| compound | space group | method | remark | ΔE_f [eV/atom] | lab value |
|---|---|---|---|---|---|
| CaPd4Au8 | I4/mmm | DFT (r2SCAN) | - | -0.26 | - |
| tetragonal In4NP2As | P-4m2, tetragonal | PET-OMat-S (machine-learned potential) | - | -0.07 | - |
| Ba2RuAlO6 | Fm-3m | r²SCAN+D3(BJ) | not the ground state | -2.58 | - |
| RbTlCoBr4 | P21/m | r²SCAN+U+rVV10 | - | -1.14 | - |
| orthorhombic Li3BaHoO4 | Pnma, orthorhombic | DFT (r2SCAN) | - | -2.68 | - |
| rhombohedral PbSnTe2 | R-3m, rhombohedral | r²SCAN+rVV10 | - | -0.38 | - |
| GaSeBr | P21/m | r²SCAN+D3(BJ) | - | -0.90 | - |
| tetragonal Na6CuF8 | I4/mmm, tetragonal | r²SCAN+U | - | -2.75 | - |
| orthorhombic Ni5Pt3 | Cmmm, orthorhombic | DFT (r2SCAN) | - | -0.10 | - |
| hexagonal Sc5Ga3 | P63/mcm, hexagonal | r²SCAN+rVV10 | - | -0.59 | formation enthalpy = -475.2 kJ/mol (powder, 298 K, direct synthesis calorimetry) |
| hexagonal SrAlSi | P-6m2, hexagonal | r²SCAN+rVV10 | - | -0.48 | - |
| K5InS4 | Pbca | r²SCAN+rVV10 | - | -1.24 | - |